When ordered In0.75Al0.25P0.25Sb0.75 (R3m) is calculated with r2SCAN (remark: without LO-TO splitting), the top zone-centre optical mode is 412 1/cm.

We ran r2SCAN on ordered MgPb2S1.5Se1.5 (Cm) (remark: without LO-TO splitting) and found that its top zone-centre optical mode is 260 1/cm.

When MgScPtAg (F-43m) is calculated with PET-OMAD-S (machine-learned potential) (remark: without LO-TO splitting), the top zone-centre optical mode is 271 1/cm.

We ran r2SCAN+rVV10 on RbPrSe2 (R-3m) (remark: without LO-TO splitting) and found that its top zone-centre optical mode is 171 1/cm.

When Ag2MnF5 (C2/c) is calculated with r2SCAN+U (remark: without LO-TO splitting), the top zone-centre optical mode is 566 1/cm.

In experiments on NbS2 (3-layer polytype, R3m), the highest zone-centre phonon is 450 cm⁻¹ (Raman spectroscopy). We ran optB88-vdW on NbS2 (R-3m) (remark: without LO-TO splitting) and found that its top zone-centre optical mode is 382 1/cm.

When Ba4Nb3O12 (P6_3mc) is calculated with r2SCAN (remark: has imaginary modes; without LO-TO splitting), the top zone-centre optical mode is 821 1/cm.

We ran MACE-MPA-0 (machine-learned potential) on Sc3Co2Si4 (C2/m) (remark: without LO-TO splitting) and found that its top zone-centre optical mode is 414 1/cm.

When Mn2FeMoO6 (R3) is calculated with PBEsol (remark: doubtful; without LO-TO splitting), the top zone-centre optical mode is 557 1/cm.

We ran r2SCAN on MgZrF6 (R-3) (remark: without LO-TO splitting) and found that its top zone-centre optical mode is 655 1/cm.

We ran r2SCAN+rVV10 on PdB2S4O16 (P-1) (remark: without LO-TO splitting) and found that its top zone-centre optical mode is 1394 1/cm.

We ran r2SCAN on Ba3Al5 (P6_3/mmc) (remark: without LO-TO splitting) and found that its top zone-centre optical mode is 309 1/cm.

When CaMnGe (P4/nmm) is calculated with r2SCAN (remark: without LO-TO splitting), the top zone-centre optical mode is 234 1/cm.

When ZrTiCu (P4/mmm) is calculated with EAM (force field) (remark: doubtful: it relaxed to a cell whose proportions differ from the given one's by over 8%; without LO-TO splitting), the top zone-centre optical mode is 264 1/cm.

When ZnInGaTe4 (I-4) is calculated with PBEsol (remark: without LO-TO splitting), the top zone-centre optical mode is 218 1/cm.

When CaZn3O4 (P-4m2) is calculated with MACE-MPA-0+D3(BJ) (machine-learned potential) (remark: without LO-TO splitting), the top zone-centre optical mode is 532 1/cm.